DFT results

ZrTiO4 (I41md), at 9 GPa by DFT (PBEsol) => lowest zone-centre optic mode frequency (negative when imaginary) 43.70 1/cm, ε∞ (isotropic average) 6.391, static refractive index n(0) averaged over directions 2.528, birefringence Δn (ne − no) 0.147 [experimental value: ZrTiO4 (Pbcn): refractive index = 2.2 (film, at 500 nm)]
Si₃N₄ glass, Cu interstitial, arithmetic mean over sites by HSE06 hybrid DFT (remark: this method failed its lab check in oxides; a learned potential made the glass; the carrier often lies away from the defect) => transition level ε(2+/+) measured from the VBM 0.16 eV, transition level ε(2+/+) measured down from the CBM 4.05 eV
MnIr7 (Fm-3m) by HSE06 hybrid DFT (remark: not the ground state) => theoretical VBM–CBM gap 0.00 eV
orthorhombic In₂O₉Te₃ (No. 62) by r2SCAN meta-GGA => static dielectric constant κ 15.5
rhombohedral KNbO₃, biaxially strained by +1% in the (0001) plane by DFT (PBEsol) => cell volume per atom 13.0 Å3/atom [experimental value: unstrained KNbO3 (P4mm): volume = 12.98 Å³/atom (diffraction)]
amorphous Ga2O3, P on O's site by HSE06 hybrid DFT (remark: this method missed its lab check; a learned potential made the glass; often inside a band) => standard deviation of the vertical 0 → -1 trap level above the valence band edge, taken over sites 0.34 eV
monoclinic AcLa₂Te₆Tl₃ (No. 12) by r²SCAN+rVV10 => number of electrons in occupied 6s states per Tl atom 1.9, DOS-weighted average of E − E_VBM over occupied Tl 6s states -4.84 eV, number of electrons in occupied 6p states per Tl atom 1.0, number of electrons in occupied 5d states per La atom 1.8, number of electrons in occupied 4f states per La atom 0.2, DOS-weighted average of E − E_VBM over occupied La 4f states -1.44 eV
hexagonal As₁₂Ni₁₆Tm₅Zr₃ (No. 189) by r2SCAN meta-GGA => N(EF) 0.49 per eV per atom